composition	volume of the unit cell (measured) [Å³]
Cs5SiAs3 (Pnma, 36 atoms per cell, diffraction)	1380
Be2Re (C14, P63/mmc, 12 atoms per cell)	116
CaI2(H2O)6 (J1_3 type, P321, Z = 1)	260
ZnCr2S4 (Fd-3m, 56 atoms per cell, diffraction)	996